Calculated properties

TaO2F in Imma, no. 74 by mBEEF -> computed band gap 2.97 eV [expt.: TaO2F (perovskite-type with empty A site, Pm-3m): band gap 4.1 eV (powder, diffuse reflectance)]
rock salt NaF in Fm-3m, no. 225 by HSE -> computed band gap 8.73 eV [expt.: band gap 11.6 eV (NaCl structure)]